{"compound": "gold oxychloride (AuOCl)", "space_group": "R-3, No. 148", "method": "r2SCAN+rVV10", "atomic volume [A^3/atom]": 19.0, "observed": "volume = 18.98 Å³/atom (diffraction)"}